At the Stillinger-Weber (force field) level, ZnTe (F-43m) shows a volume of 28.4 Å³/atom. As measured, it has a volume of 28.22 Å³/atom (diffraction).

According to HSE06@PBE, Al₂BP₃ (I-4m2) has a computed band gap of 1.61 eV.

At the PBEsol level, Sr3Ga3SiGe2H3 (R3) shows a transverse speed of sound in a polycrystal of 2.985 km/s and an elastic Debye temperature of 370.7 K.

According to r²SCAN, LiBaAlAs₂ (I-4m2) has a density of 4.63 g/cm³, an energy above competing phases of -40 meV/atom and a cohesive energy of 3.65 eV/atom.

At the r²SCAN+U+rVV10 level, MoSiI₂Br₅ (P2₁) shows a density of 4.16 g/cm³ and an energy above competing phases of 10 meV/atom.

At the r²SCAN+rVV10 level, Mg(OH)₂ (Pna2₁) shows a net moment of 0.00 μB/atom.

At the r²SCAN+rVV10 level, BaPb₂(CO₃)₂F₂ (R-3m) shows a volume of 13.6 Å³/atom. Measurements on it find a volume of 14.03 Å³/atom (293 K, diffraction).

At the G0W0 from r²SCAN level, AgRhP₂Se₆ (P2/c) shows a least direct gap by G0W0 from r2SCAN of 1.98 eV and an excess of the least direct gap over the band gap by G0W0 from r2SCAN of 0.11 eV.

At the the Bethe-Salpeter equation (on r²SCAN's bands) level, RbMg2InCl6 (P21/m) shows a binding energy of the lowest singlet exciton by the Bethe-Salpeter equation of 0.826 eV, a height of the first bright exciton above the lowest singlet of 100 meV, a total oscillator strength of the first bright exciton of 1.96 per nm³, a best-polarised oscillator strength of the first bright exciton of 5.9 per nm³ and a splitting between the lowest singlet and triplet excitons of 1443.3 meV.

At the r²SCAN level, ZrZnGaAl (Pmmm) shows a phonon-limited resistivity at 300 K of 7.1 μΩ cm.

At the r²SCAN level, Ba₂ReMnH₆ (Fm-3m) shows a volume of 13.4 Å³/atom.

At the PBEsol+DMFT at 600 K with no U on the anions and a fixed double counting, paramagnetic level, Cu₂ZnO₃ (F222) (double counting: fixed, kelvin: 600) shows a paramagnet's gap by DMFT of 0.0 eV, a mass enhancement by DMFT of 1.8, an electronic heat capacity coefficient γ by DMFT, per formula unit of 5.8 mJ/(mol K²), a paramagnet's largest lasting local moment along one axis by DMFT of 0.2 μB and a largest instantaneous local moment along one axis by DMFT of 0.73 μB.

According to r²SCAN, BiSc4Te3 (P-6m2) (no spin) has a volume of 26.3 Å³/atom.

According to r²SCAN, Ni2VSi (I4/mmm) has a shear modulus of 52 GPa and a Young's modulus of 143 GPa.

At the r²SCAN+rVV10 level, Co₃RuP₂ (Pmn2₁) shows a density of 8.48 g/cm³, an energy above competing phases of 21 meV/atom, a cohesive energy of 5.26 eV/atom and a states at Fermi level of 0.33 per eV per atom.

At the r²SCAN level, DyRh₄In₃ (Im-3m) (remark: 4f moments left out) shows a net moment of 0.00 μB/atom.

According to r²SCAN+rVV10, Tl2ZnBr4 (P21/m) has a density of 5.95 g/cm³, an energy above competing phases of -3 meV/atom and a cohesive energy of 2.76 eV/atom.

At the PBEsol level, BaSnAs₂O₆ (R-3m) shows a density of 5.53 g/cm³.

At the PBEsol level, Sb substituting for S in KFeS2 (C2/c) (1 in 16) (remark: doubtful) shows a net spin moment of the cell of 0.000 μB and a largest spin moment on one atom of 2.682 μB.

According to r²SCAN, PtZnGe (F-43m) has a net moment of 0.00 μB/atom.

At the HSE06+D3 level, UTeO₆ (Cmcm) shows a net moment of 0.00 μB/atom.

At the r²SCAN+U fit to orders level, Rb₂NiVCl₆ (Fm-3m) (transition: Curie) shows a Curie-Weiss temperature by the fit to orders of 129 K, a magnon bandwidth by the fit to orders of 60 meV and a spin-wave stiffness by the fit to orders of 118 meV Å².

At the r²SCAN+rVV10 level, BaAl₄O₇ (P-31c) shows a density of 4.30 g/cm³, an energy above competing phases of 7 meV/atom and a cohesive energy of 6.46 eV/atom.

At the PBE level, Sc3BiN (Pm-3m) shows a density of 6.49 g/cm³, an energy above competing phases of 103 meV/atom, a cohesive energy of 5.03 eV/atom and a states at Fermi level of 0.85 per eV per atom.

At the PBEsol level, GaSb-I shows a lattice constant a of 6.108 Å, a density of 5.581 g/cm³, a mean distance to the nearest neighbour of 2.645 Å, a shortest distance from Ga to its first shell of neighbours of 2.645 Å and a longest distance from Ga to its first shell of neighbours of 2.645 Å. In experiments on GaSb (F-43m), a = 6.1 Å (300 K) and the density is 5.62 g/cm³ (298 K).

According to r²SCAN, AgHg₂AsBr₂ (Pna2₁) has a density of 6.90 g/cm³, an energy above competing phases of 19 meV/atom and a cohesive energy of 1.90 eV/atom.

At the r²SCAN+D4 level, Bi2Ti2PoS4 (P-6m2) shows a density of 6.44 g/cm³, an energy above competing phases of 94 meV/atom and a states at Fermi level of 0.45 per eV per atom.

At the PET-OMAD-S (machine-learned potential) level, B₄AsN₃ (P-43m) shows a volume of 7.7 Å³/atom.

At the r²SCAN level, Ca₃GeAs (Pm-3m) shows an energy of formation of -0.63 eV/atom.

At the PBE level, Ta₃Cu₂Si₂ (I4/mmm) shows a net moment of 0.00 μB/atom.

At the PBE level, RbCaBr₂I (Pmma) (on the lattice of CsCaBr2I) (remark: without LO-TO splitting) shows a top optical phonon of 185 cm-1.

According to PET-OMAD-S (machine-learned potential), HfZrC (R3m) has an elastic constant C44 of 12.98 GPa, a Poisson's ratio (Hill average) of 0.356, a longitudinal speed of sound in a polycrystal of 4.310 km/s, a transverse speed of sound in a polycrystal of 2.038 km/s and an elastic Debye temperature of 268.0 K.